{"formula": "In5Sn2Bi4", "sg": "P2/m", "xc": "r2SCAN+rVV10", "ε2^inter(3 eV)": 13, "ε2^inter(5 eV)": 3.2}
{"formula": "ScZr₂Si₂", "sg": "No. 127", "xc": "r2SCAN", "color coordinate L*": 76, "a* value": 1, "b* (CIELAB color)": 5, "C*": 5}
{"formula": "BaRuZn₂Ga", "sg": "No. 123", "xc": "r2SCAN", "theoretical bandgap energy [eV]": 0.00}
{"formula": "Hf₂ZrN₂", "sg": "No. 160", "case": "(112̄0) surface plane, 6.4 Å thick film", "xc": "vdW-DF-cx", "remark": "doubtful: it includes the strain energy of another functional's geometry", "γ_surf [J/m²]": 2.73}
{"formula": "elpasolite K₂LiAlF₆", "xc": "AFQMC on the volume (with the RPA's size correction and r2SCAN's curve)", "AFQMC bulk modulus [GPa]": 60, "volume from auxiliary-field quantum Monte Carlo [Å³/atom]": 11.92, "lab value": "volume 12.06 Å³/atom (diffraction)"}
{"formula": "Ba₇W₄O₁₉", "sg": "No. 12", "xc": "r2SCANh", "theoretical bandgap energy [eV]": 4.09}
{"formula": "CsInSe₂", "sg": "No. 119", "xc": "MACE-MPA-0 (machine-learned potential)", "minimum optical phonon frequency ω_min at the Γ point (imaginary modes negative) [1/cm]": 47.16}
{"formula": "ThNiSn(110)/zinc fluoride (110) stack, lattice match 2", "xc": "r2SCAN+rVV10 with HSE06 band edges", "valence-band edge of ThNiSn above that of ZnF₂ [eV]": 4.89, "conduction-band edge of ThNiSn above that of ZnF₂ [eV]": -1.04}
{"formula": "Li₂NpMo₂O₁₀", "sg": "No. 2", "xc": "r2SCAN+U", "magnetization M [μ_B/atom]": 0.07}
{"formula": "Zr₃PdS", "sg": "No. 63", "xc": "r2SCAN", "elastic constant C44 [GPa]": 47.4, "elastic constant C55 [GPa]": 53.4, "elastic constant C66 [GPa]": 61.5}
{"formula": "K2CaCl4", "sg": "C2/m", "case": "+1% biaxial strain in the (010) plane", "xc": "HSE06+BSE", "binding energy of the lowest zero-momentum exciton [eV]": 1.073, "lowest bright exciton energy [eV]": 5.381, "n at 589 nm including e–h interaction": 1.750}
{"formula": "Sr₅InGe₂", "sg": "No. 140", "case": "(1 1 2) surface plane, outermost layer half a layer of Sr, subsurface Sr", "xc": "r2SCAN", "γ_surf [J/m²]": 0.60}
{"formula": "HfSe₂Cl₁₂", "sg": "No. 43", "xc": "r2SCAN+rVV10", "energy separation ΔE to the next valence band [eV]": 0.00}
{"formula": "Sc₄CuZnAl₂", "sg": "No. 166", "xc": "r2SCAN", "principal EFG component Vzz at the Cu site [×10²¹ V/m²]": 0.36, "asymmetry parameter η of the Cu EFG tensor": 0.00, "magnitude of the Cu quadrupole coupling constant [MHz]": 1.90, "highest zero-field quadrupole resonance frequency of the Cu nuclei [MHz]": 0.952, "principal EFG component Vzz at the Zn site [×10²¹ V/m²]": -0.48, "asymmetry parameter η of the Zn EFG tensor": 0.00}
{"formula": "Sc₃InO₂", "sg": "No. 59", "xc": "r2SCAN", "(ρλ)_max (worst transport axis) [×10⁻¹⁶ Ω m²]": 85.2}
{"formula": "TiNi₂Si₃", "sg": "No. 139", "xc": "r2SCAN", "real dielectric function ε1(633 nm)": 3.0, "optical dielectric constant (imaginary part, 633 nm)": 23}
{"formula": "YScMg₂Au₄", "sg": "No. 166", "xc": "r2SCAN", "average Bader volume per Y atom [Å³]": 14.7, "average Bader volume per Sc atom [Å³]": 10.6, "average Bader volume per Mg atom [Å³]": 6.2, "average Bader volume per Au atom [Å³]": 29.5}
{"formula": "NiSnF₄", "sg": "No. 15", "xc": "r2SCAN+U", "ΔHf [eV atom⁻¹]": -2.29}
{"formula": "Ga8BiAs7", "sg": "F-43m", "xc": "r2SCAN", "pressure coefficient of the highest-frequency mode [cm-1/GPa]": 4.8, "Grüneisen parameter γi of the highest-wavenumber mode": 1.26, "lowest Grüneisen parameter among modes from 50 cm-1 upward": -1.1, "elastic bulk modulus [GPa]": 67}
{"formula": "Er₂H₂I₃Cl", "sg": "No. 156", "xc": "r2SCAN+rVV10 shifted to the HSE06 gap", "refractive index extrapolated to infinite wavelength": 2.25, "optical dielectric constant": 5.06, "589 nm refractive index": 2.34, "static electronic birefringence": 0.048, "birefringence at 589 nm": 0.062, "Abbe coefficient": 19}
{"formula": "Li₂HgGeO₄", "sg": "No. 121", "xc": "r2SCAN", "ΔHf [eV atom⁻¹]": -1.68}
{"formula": "TaPd", "sg": "No. 129", "xc": "r2SCAN", "bulk modulus B0 [GPa]": 221}
{"formula": "Pb₃LaTiNb₃O₁₄", "sg": "No. 1", "xc": "r2SCAN", "ΔHf [eV atom⁻¹]": -2.65}
{"formula": "SnCGeSi₅", "sg": "No. 25", "case": "strained +2.25% in shear between [001] and [010]", "xc": "r2SCAN", "minimum optical phonon frequency ω_min at the Γ point (imaginary modes negative) [1/cm]": 76.83}